Calculated properties

Task: estimate the r2SCAN meta-GGA result for amorphous SiO2/HfO2 with a mixed-oxide dipole layer (75% Ge, 25% Eu) (remark: a learned potential made the glass).
Answer: threshold shift -0.130 V, added thickness 2.66 Å and energy per cation from its crystalline oxide 0.190 eV

Q: What does r2SCAN meta-GGA give for TiTa2C3(103) (Immm) (terminated by TiTa2C3 over TiTa2C3)?
A: The work function is 3.5 eV.

Task: estimate the DD-r2SCANH result for Fr2CuAgO4 (Amm2) (+1% uniaxial strain along [100]).
Answer: computed smallest direct gap 4.152 eV

Q: What does r2SCAN+rVV10 give for Cs3Rb2US6 (C2/m)?
A: The volume is 34 Å³/atom.

Task: estimate the BSE on r2SCAN result for TaCOF7 (Cm).
Answer: linear dichroism of the C K edge 29.40 Mb and depth of the C K edge's first peak under the conduction band by the Bethe-Salpeter equation 8.2 eV

Task: estimate the r2SCAN meta-GGA result for CsSi2BO6 (I41/acd).
Answer: volume 14 Å³/atom
Experimentally, it has a volume of 13.66 Å³/atom (diffraction).

Q: What does r2SCAN meta-GGA give for AgSbSeS (P4/mmm)?
A: The interband ε2 (3 eV) is 6.9 and the interband ε2 (5 eV) is 7.7.

Task: estimate the r2SCAN meta-GGA result for ZrPd4Zn2Ga (P4/mmm).
Answer: permittivity at 633 nm (ε1) 2.8 and permittivity at 633 nm (ε2) 12

Q: What does DFT (PBEsol) give for Zr2Si (I4/mcm) (-1.6% biaxial strain in the (001) plane)?
A: The lowest optical phonon at the zone centre (negative if imaginary) is 139.1 cm⁻¹.

Task: estimate the HISS result for ordered Sc0.2In0.8N(010) (Cm) (5.3 Å film).
Answer: computed smallest direct gap 1.948 eV

Q: What does r2SCAN+rVV10 give for the rhombohedral Ga2O3(01-12)/hexagonal ZnO(10-10) interface?
A: The work of separation is 1.35 J/m², the shortest distance across is 1.94 Å and the interface dipole is -0.11 eV.

Q: What does r2SCAN meta-GGA give for Y2Mg3Ag2 (C2/m)?
A: The plasma frequency is 3.99 eV, the rms Fermi velocity is 4.82 ×10⁵ m/s, the resistivity times mean free path is 16.5 ×10⁻¹⁶ Ω m², the lowest plasma frequency is 2.86 eV, the highest plasma frequency is 5.04 eV and the resistivity times mean free path along best axis is 11.8 ×10⁻¹⁶ Ω m².

Task: estimate the r2SCAN meta-GGA result for kappa-phase Hf9Mo4B.
Answer: mean Bader charge (Hf) 0.85 e, mean Bader charge (Mo) -1.34 e and mean Bader charge (B) -2.30 e

Q: What does r2SCAN meta-GGA give for amorphous Si0.69Mg0.31OxNy (N/(N+O) = 0.5) (remark: a learned potential made the glass)?
A: The static dielectric constant is 8.446.

Q: What does r2SCAN meta-GGA give for the (001) surface of Ti3P (P42/n) (ending in Ti (out of TiP) over P (out of TiP) and Ti)?
A: The tensile surface stress averaged over directions is 1.0 N/m.

Q: What does r2SCAN+rVV10 give for F-43m ZnSe(110) on Fm-3m SrS(100)?
A: The work of separation is 0.324 J/m², the shortest distance across is 2.35 Å and the interface dipole is 0.799 eV.

Task: estimate the rMGGAC result for ordered Ga0.5Al0.5BN2 (Amm2) (-2.25% biaxial strain in the (001) plane, other dimensions held).
Answer: computed smallest direct gap 4.056 eV

Q: What does r2SCAN meta-GGA give for Pd9Al2Bi (P4/mmm)?
A: The reflectance (450 nm) is 64 %, the reflectance (550 nm) is 64 %, the reflectance (633 nm) is 64 % and the reflectance (650 nm) is 64 %.

Q: What does r2SCAN+D3 give for t-ZrO2?
A: The static dielectric constant is 49.
In experiments on it, the static permittivity is 26 (tetragonal, ceramic, 298 K, at 100 kHz).

Task: estimate the rigid-ion Morse (force field) result for ringwoodite (Mg2SiO4) (-1.5% uniaxial strain along [111]).
Answer: energy relative to the unstrained cell 1.843 meV/atom and uniaxial stress, positive in tension -4.060 GPa

Q: What does r2SCAN meta-GGA give for Li3AlGeO5 (Pna21) (remark: signs depend on the cell's orientation)?
A: The electrons' part of the Pockels coefficient (r33) is 0.36 pm/V, the electrons' part of the Pockels coefficient (r42) is -0.14 pm/V, the electrons' part of the Pockels coefficient (r23) is -0.15 pm/V, the electrons' part of the Pockels coefficient (r51) is 0.00 pm/V and the electrons' part of the Pockels coefficient (r13) is 0.00 pm/V.

Q: What does DFT (PBEsol) give for CrAu8Ag2(001) (P-1) (15.1 Å film) (remark: not the ground state)?
A: The magnetic moment is 0.4 μB/atom.

Q: What does r2SCAN meta-GGA give for Hf3Cu2Ga4 (Cm)?
A: The formation energy is -0.5 eV/atom.

Task: estimate the r2SCAN meta-GGA result for BaMgB8 (P4mm).
Answer: density 3.84 g/cm³, energy above competing phases 134 meV/atom, cohesive energy 5.60 eV/atom and states at Fermi level 0.09 per eV per atom